Simulation summary

crystal, symmetry, case, theory, Sommerfeld parameter γ [mJ/(mol K²)], observed
B1 Ca1 Co1, "P4/nmm, tetragonal", -, PBEsol+DMFT, 1.362, -
Cu4 Ni1 Rh2, "I4/mmm, tetragonal", -, PBEsol+DMFT, 31.150, -
In1 Ir1 Rh6, "P4/mmm, tetragonal", +3% uniaxial strain parallel to [001], PBEsol+DMFT, 19.304, -
Pt1 Se6 Sn1 Ti1, "P312, trigonal", P = 8 GPa, PBEsol+DMFT, 4.194, -
As2 Mn1 Y6, "P-62m, hexagonal", "(10-10) surface, thickness t = 13.5 Å", PBEsol+DMFT, 36.522, -
Fe2B, I4/mcm, -2.4% biaxial strain in the (001) plane, PBEsol+DMFT, 24.954, unstrained Fe2B (I4/mcm): Sommerfeld coefficient = 10.641 mJ/(mol K²)
Hg1 Mo3, "Pm-3n, cubic", -, PBEsol+DMFT, 7.184, -
N7 Ru5 V1 Zr1, "R3m, rhombohedral", -, PBEsol+DMFT, 29.02, -
Ag3 Co2 Cu3, "Amm2, orthorhombic", -, PBEsol+DMFT, 110.72, -
LaNiSb, P63/mmc, "+3.6% biaxial strain in the (10-10) plane, other dimensions held", PBEsol+DMFT, 4.101, -
C15 ZrCo2, "Fd-3m, cubic", "biaxial ε∥ = +0.5%, (001) plane", PBEsol+DMFT, 13.572, -
O4 V1 W1, "I41md, tetragonal", -, PBEsol+DMFT, 9.888, -
CoIrPt4, C2/m, -, PBEsol+DMFT, 60.24, -
Ti2 W1, "I4/mmm, tetragonal", -, PBEsol+DMFT, 14.511, -
Co1 Ni1, "P-3m1, trigonal", -, PBEsol+DMFT, 29.14, -
HfPdSb, P-62m, +0.5% biaxial strain in the (0001) plane, PBEsol+DMFT, 6.345, -
Mn3 P1, "I-4, tetragonal", -, PBEsol+DMFT, 26.848, Sommerfeld coefficient = 104 mJ/(mol K²)
Co7Ga, Fm-3m, -, PBEsol+DMFT, 106.16, -
Co1 Fe2 Ir7 Ni2, "Cmm2, orthorhombic", 2/2 superlattice, PBEsol+DMFT, 69.65, -
B2 Ga2 Ru3, "Cmmm, orthorhombic", +1.2% uniaxial strain parallel to [001], PBEsol+DMFT, 11.676, -
Cu2 Ga1 S4 Ti1, "I-4, tetragonal", same cell size and shape as Cu2GaAlS4, PBEsol+DMFT, 34.040, -
NbRhCo2Ni2, Imm2, -, PBEsol+DMFT, 61.50, -
Al3 Ni4 W1, "I4/mmm, tetragonal", -, PBEsol+DMFT, 11.632, -
Te2 V1, "P-3m1, trigonal", [1-100]–[0001] shear strain: +3.6%, PBEsol+DMFT, 21.474, -